| formula | symmetry | theory | remark | result |
|---|---|---|---|---|
| rhombohedral Fr5AgBi2 | R-3m | r2SCAN+rVV10 | - | energy above the hull (EAH) 0.0 meV per atom; ρ_calc 6.96 g/cc; SOC-corrected formation energy -0.438 eV per atom |
| tetragonal SmCo4B4 | P42/n | r2SCAN meta-GGA | One compound that might be among its lowest competing phases, Sm11Co40B40 (from the Materials Project, space group P-42_1c, with 182 atoms in its primitive cell), went uncalculated, so the energy above the hull may be too low | energy above the hull (EAH) 0.0 meV per atom |
| rhombohedral NaAcPo2 | R-3m | r2SCAN+rVV10 | - | energy above the hull (EAH) 0.0 meV per atom; cohesive energy per atom 3.86 eV per atom; ρ_calc 7.19 g/cc; SOC-corrected formation energy -1.297 eV per atom |
| tetragonal Na4CrO5 | I4 | r2SCAN meta-GGA | - | energy above the hull (EAH) 34 meV per atom; cohesive energy per atom 4.02 eV per atom; ρ_calc 3.13 g/cc |
| Na2Cu2Si4O11·2H2O | P-1 | r2SCAN+U | - | energy above the hull (EAH) 9 meV per atom; ρ_calc 3.06 g/cc |
| monoclinic Li2USn3Se6 | C2/m | r2SCAN+rVV10 | - | energy above the hull (EAH) 54 meV per atom; cohesive energy per atom 3.92 eV per atom; ρ_calc 5.91 g/cc; SOC-corrected formation energy -0.927 eV per atom |
| tetragonal La2IrO5 | I4/m | r2SCAN meta-GGA | - | energy above the hull (EAH) 29 meV per atom; cohesive energy per atom 6.32 eV per atom; ρ_calc 7.62 g/cc; SOC-corrected formation energy -2.688 eV per atom; SOC-corrected cohesive energy 6.23 eV per atom |
| Zn3MnSe4 | P-43m | r2SCAN meta-GGA | - | energy above the hull (EAH) 13 meV per atom; cohesive energy per atom 3.08 eV per atom; ρ_calc 5.03 g/cc |
| cubic Pb2NiTeO6 | Fm-3m | r2SCAN+U | - | energy above the hull (EAH) 53 meV per atom; ρ_calc 9.13 g/cc; SOC-corrected formation energy -1.205 eV per atom |
| BaSn2F6 | C2/c | r2SCAN meta-GGA | - | energy above the hull (EAH) 0.0 meV per atom; cohesive energy per atom 4.57 eV per atom; ρ_calc 4.91 g/cc; SOC-corrected formation energy -3.024 eV per atom |
| cubic Cu3Co4ZrO12 | Im-3 | r2SCAN+U | One compound that might be among its lowest competing phases, Cu5Co19O32 (structure by analogy, space group R3m, with 56 atoms in its primitive cell), went uncalculated, so the energy above the hull may be too low | energy above the hull (EAH) 77 meV per atom |
| hexagonal SrHoSi4N7 | P63mc | r2SCAN meta-GGA | 4f levels left out | energy above the hull (EAH) 0.0 meV per atom; ρ_calc 5.03 g/cc |